DFT results

| Formula | Symmetry | System | experiment | Method | Remark | Result |
|---|---|---|---|---|---|---|
| La12Co6Zn | Im-3 | - | - | DFT-r2SCAN | - | EFG Vzz (La) -8.62 ×10²¹ V/m²; EFG asymmetry (La) 0.44; La quadrupolar coupling magnitude 43.0 MHz; highest pure quadrupole resonance frequency of lanthanum 9.02 MHz; EFG Vzz (Co) -3.29 ×10²¹ V/m²; EFG asymmetry (Co) 0.15 |
| Hg3CdSe4 | Pmn21 | interstitial Se | - | a hydrogen-like model (on r2SCAN's band mass) | a hydrogen-like estimate | position of the defect's donor level below E_CBM 0.00 eV |
| C11H12ClNO4S | P-1 | - | - | DFT-HSE06 | - | calculated Eg^dir 3.75 eV; bandgap calculated with spin–orbit coupling (SOC) 3.72 eV |
| beta-molybdenum digermanide | I4/mmm | -2.4% uniaxial strain along [100] | - | DFT-HSE06 | without LO-TO splitting | highest phonon wavenumber at q = 0 (without LO–TO splitting) 279 cm⁻¹ |
| C9H8BrIOSe | P21 | - | volume 13.95 Å³/atom (293 K, diffraction) | r2SCAN+rVV10 | - | V/N 13.0 Å³/atom |
| PaSnGe | Cmcm | - | - | DFT-PBEsol | - | incompressibility 101 GPa |
| Fr2LiGdCl6 | Fm-3m | - | - | r2SCAN+rVV10 | - | energy above hull (E_hull) 0.0 meV atom⁻¹; ρ_calc 4.71 g/cm³; ΔEf with SOC -2.488 eV/atom |
| HfPd2In | P4/mmm | under +1.6% of biaxial strain in the (001) plane (on the ordered crystal's own axes) | - | WC | - | mean density of states in a window of roughly ±0.4 eV centred on EF 0.532 states/eV per atom |
| Ba4ZnAl3 | Pmm2 | - | - | DFT-r2SCAN | - | ΔHf -0.20 eV/atom |
| Ta2MnAl3 | R-3m | - | - | DFT-r2SCAN | - | ΔHf -0.36 eV/atom |
| Cu3MnSe2S2 | Cmm2 | - | - | DFT-HSE06 | - | V/N 21.9 Å³/atom |
| Ba3Ga3SbSi2O14 | P321 | - | - | DFT-r2SCAN | - | ΔHf -2.69 eV/atom |
| (100)-oriented Mg2Ga2Al3 surface | C2/m | 14.2 Å film | - | DFT-r2SCAN | - | surface energy 0.76 J/m2 |
| Co3Pd4 | C2/m | - | - | Meep, on r2SCAN | - | wire-grid polarisation extinction ratio for 365 nm light 26.3 dB; wire-grid transmittance T at λ = 365 nm 69 % |
| MgZn2Se3 | Cc | Al on Zn's site, site 4a at 0.0 0.42 0.0 | - | DFT-HSE06 | - | (+1/0) donor level above the valence band 2.75 eV; (+1/0) donor level below the conduction band 0.03 eV |
| VN | I41md | at 300 K | - | DFT-r2SCAN | - | 50% thermal conductivity accumulation frequency 218 cm⁻¹; 90% thermal conductivity accumulation frequency 385 cm⁻¹ |